DFT results

BiCaCoO₅ [P2₁/c] | r²SCAN+U | effective hole mass parallel to b: 8.9 m_e | hole band mass in a direction inclined at 9° to [001]: 10 m_e | hole effective mass at 9° from the a* axis: 37 m_e
Ir₅NiV₆ [P2/m] | r²SCAN | mean Bader charge on vanadium atoms: 1.14 e | mean Bader charge on nickel atoms: -0.46 e | mean Bader charge on iridium atoms: -1.28 e
Al₂FeTa [P3m1] | r²SCAN | theoretical density: 8.31 g/cm^3 | E_hull (compound itself excluded from the hull): 111 meV/atom | cohesive energy (E_coh): 5.18 eV/atom | DOS at the Fermi level: 0.47 per eV per atom
Cs₂NiS₄V [C2/c] | r²SCAN+rVV10 | net magnetization: 0.00 μ_B/atom
In₂LaNi₉ [P4/mbm] | r²SCAN | In 5s orbital occupancy per atom: 1.2 | mean energy of the filled indium 5s states measured from the Fermi level: -6.60 eV | In 5p orbital occupancy per atom: 2.4 | mean energy of the filled indium 5p states measured from the Fermi level: -3.87 eV
Al₂La₃O₉V [C2/m] | r²SCAN+U | splitting between the top valence band and the next same-spin band: 0.00 eV
cubic ZrO2 [Fm-3m], no spin | r²SCAN | E_form: -3.70 eV/atom; vs experiment: ZrO2 (phase not stated): formation enthalpy -1100.6 kJ/mol (298 K)
ErLu₂N₃ [P3̄m1] | r²SCAN | E_form: -2.07 eV/atom
bixbyite In2O3 [Ia-3], C on O's site next to Hf on In's site | PBE0 (remark: the host may rearrange around C_O–Hf_In(+5); C_O–Hf_In(+5) may not be converged) | metastable (5+/4+) thermodynamic transition level above the valence band edge: 2.36 eV
Li₄O₆ReZn [C2] | r²SCAN | average Bader volume of Li: 2.9 Å^3 | average Bader volume of Zn: 8.4 Å^3 | average Bader volume of Re: 9.2 Å^3 | average Bader volume of O: 13.2 Å^3
FeCo2ZnC [C2/m] | r²SCAN | electric field gradient V_zz at Zn: 1.05 ×10²¹ V/m² | EFG asymmetry parameter η at the Zn site: 0.06 | magnitude of e²qQ/h at the Zn site: 3.10 MHz | position of the highest-frequency peak in the zinc NQR spectrum: 0.929 MHz | electric field gradient V_zz at C: 0.36 ×10²¹ V/m² | EFG asymmetry parameter η at the C site: 0.73
CSi3 [P-3m1] | PET-OMAD-S (machine-learned potential) (remark: without LO-TO splitting) | highest-frequency Γ mode without LO–TO splitting: 731 cm⁻¹
B₄DyTa [P6/mmm], (101̄2) slab | r²SCAN | electron work function: 3.74 eV
F₂OTe [P2₁] | r²SCAN+rVV10 | pressure shift rate of the highest-frequency vibrational mode: 0.4 cm-1/GPa | Gruneisen parameter of the highest phonon mode: 0.01 | smallest Gruneisen parameter of phonon modes at 50 cm-1 and above: -0.39 | bulk modulus: 29 GPa
MoO₃ (100) (Pnma) with a ScB₂ (112̄0) (P6/mmm) overlayer | r²SCAN+rVV10 with HSE06 band edges (remark: this method failed a lab check: a barrier's change between two metals on one substrate) | n-type barrier height: 0.205 eV | p-type barrier height: 3.00 eV
GaNbO₄ [P2/c] | HSE06 | atomic volume: 10.6 A^3/atom; vs experiment: GaNbO4 (C2): volume 12.59 Å³/atom (diffraction)
RhRuVZn [F4̄3m] | MACE-MPA-0 (machine-learned potential) | E_form: -0.34 eV/atom
double perovskite MgMoO₆Sr₂ [P2₁/c], 300 K | r²SCAN | third- to second-order force ratio F_3/F_2 in percent at classical thermal displacements: 14 | % of heat-carrying phonon scattering from 4ph processes: 15 | coherence contribution to lattice thermal conductivity in percent: 21
As₂CoPd₃ [Ibam] | r²SCAN | mean Bader charge on cobalt atoms: 0.17 e | mean Bader charge on palladium atoms: -0.05 e | mean Bader charge on arsenic atoms: -0.01 e
Ba₂MoO₅ [P1] | r²SCAN | energy offset between the first and second valence bands: 0.00 eV
AgGeYb [P6̄2m] | revPBE+D3 | elastic stiffness constant C33: 108 GPa | elastic stiffness constant C44: 61.1 GPa | elastic stiffness constant C66: 37.3 GPa; vs experiment: C33 39.7 GPa (ZrNiAl type, single crystal, 4.2 K, ultrasonic phase comparison), C44 34.4 GPa (ZrNiAl type, single crystal, 4.2 K, ultrasonic phase comparison), C66 25 GPa (single crystal, 4.2 K, zero magnetic field, ultrasonic phase comparison)
Ca2Pt4AlSn3 [P-4m2] | r²SCAN | real relative permittivity (n² − k²) at 633 nm: -9.6 | dielectric loss factor ε″ at 633 nm wavelength: 9.3
CsGaSe₂ [C2/c] | optB86b-vdW | direction-averaged hole mass m_h (harmonic mean): 1.482 m_e
Ge₈SSe₇ [P1̄] | r²SCAN and r²SCAN+rVV10 | ion-clamped dielectric constant: 12.4 | ionic part of the relative permittivity: 6.54 | refractive index: 3.52 | n_max − n_min: 0.150 | normal-incidence reflectance below the band gap: 0.311 | α_e: 70.6 Å³ per formula unit
GeIrSc [Pnma] | r²SCAN | 400–700 nm absorption cross section per volume of a sphere in water in the small-particle limit: 11 μm²/μm³ | 700–1350 nm absorption cross section per volume of a sphere in water in the small-particle limit: 3.9 μm²/μm³
Cr2As [P4/nmm] | r²SCAN | reflectance at 450 nm: 42 % | reflectance at 550 nm: 44 % | reflectance at 633 nm: 40 % | reflectance at 650 nm: 40 %
VZnPt7 [Imm2] | HISS | average DOS within approximately ±0.4 eV of the Fermi level: 0.463 states/eV per atom | formation energy referenced to the I4/mmm phases of VZn₈ and VPt₈: -159.2 meV/atom
CuIrY₂ [P2₁/m] | r²SCAN | CIE 1976 lightness: 76 | CIELAB a* (+ red, − green): 0.00 | b* coordinate in CIELAB colour space: -3 | chroma (C*_ab): 3
Te₂O₅ (001) (P2₁) on top of Li₂Se (110) (Fm3̄m) | r²SCAN+rVV10 | ideal work of separation: 0.917 J/m2 | shortest interatomic distance across the interface: 1.81 Å
AgAu₂Mg [Fm3̄m] | r²SCAN | 400–700 nm absorption cross section per volume of a sphere in water in the small-particle limit: 18 μm²/μm³ | 700–1350 nm absorption cross section per volume of a sphere in water in the small-particle limit: 1.7 μm²/μm³
HgSe₂Zn [Cm] | r²SCAN+rVV10 and r²SCAN | frequency ω of the strongest infrared-active mode: 145 cm⁻¹ | IR intensity of the most intense mode: 146 km/mol | total IR intensity: 779 km/mol | maximum polar LO phonon wavenumber: 233 cm⁻¹
LiMgPdSn-type CoFeGaMn | PBEsol+SOC | net magnetization: 0.76 μ_B/atom; vs experiment: saturation moment per atom 0.8025 μB (5 K, SQUID magnetometry)